Computed values

Q: What does DFT-r2SCAN give for Mg3ZrCo8 (space group P3m1, #156)?
A: The energy above the convex hull is 11 meV atom⁻¹, the E_coh is 4.12 eV per atom, the density of states at the Fermi energy is 0.78 per eV per atom, the γ_bare is 22.2 mJ/(mol K²) and the D_calc is 6.57 g cm⁻³.

Q: What does DFT-r2SCAN give for Mg5IrPd4 (space group P4/mmm, #123)?
A: The energy above the convex hull is 8 meV atom⁻¹, the E_coh is 3.86 eV per atom, the density of states at the Fermi energy is 0.27 per eV per atom, the γ_bare is 6.5 mJ/(mol K²), the D_calc is 7.94 g cm⁻³ and the formation energy per atom including spin-orbit coupling is -0.644 eV per atom.

Task: estimate the DFT-r2SCAN result for Fe2PdPt (space group P4/mmm).
Answer: energy above the convex hull 1 meV atom⁻¹, E_coh 5.02 eV per atom, density of states at the Fermi energy 0.61 per eV per atom, γ_bare 5.72 mJ/(mol K²), D_calc 12.43 g cm⁻³ and formation energy per atom including spin-orbit coupling -0.231 eV per atom

Task: estimate the PBEsol with spin–orbit coupling result for L12 Ni3Sn.
Answer: electron-phonon interaction constant λ_el-ph 0.11, percentage of the electron-phonon coupling constant λ from the three lowest branches 50 %, T_c 0.00 K, T_c^aniso 0.00 K, electronic specific heat coefficient γ including electron-phonon enhancement 8.1 mJ/(K² mol of formula units) and electronic density of states N(E_F) for both spin directions 0.78 per eV per atom
In the lab, Ni3Sn (P63/mmc) shows a Sommerfeld coefficient of 9 mJ/(mol K²) (from the heat capacity, on a polycrystal).

Task: estimate the DFT-r2SCAN result for Nb3CrRu2 (space group Cmmm).
Answer: energy above the convex hull 42 meV atom⁻¹, E_coh 6.09 eV per atom, density of states at the Fermi energy 0.48 per eV per atom, γ_bare 6.72 mJ/(mol K²) and D_calc 9.59 g cm⁻³

Task: estimate the DFT-r2SCAN result for La5Pt2In4 (space group Pbam, #55).
Answer: energy above the convex hull 0.0 meV atom⁻¹, E_coh 4.61 eV per atom, density of states at the Fermi energy 0.64 per eV per atom, γ_bare 16.5 mJ/(mol K²), D_calc 8.34 g cm⁻³ and formation energy per atom including spin-orbit coupling -0.912 eV per atom

Task: estimate the PBEsol+DMFT result for the (110) face of Mg2TiAu3 (space group P4/mmm, #123) (4.5-Å-thick slab).
Answer: γ 18.450 mJ/(mol K²)

Q: What does r²SCAN, harmonic give for HfTiO4 (space group R3)?
A: The r2SCAN ratio of the top to the bottom of the first phonon gap (1 if gapless) is 1.03, the zero-point energy (r2SCAN) is 70.7 meV atom⁻¹ and the r²SCAN-calculated S_vib at 298 K is 109.8 J/(mol K).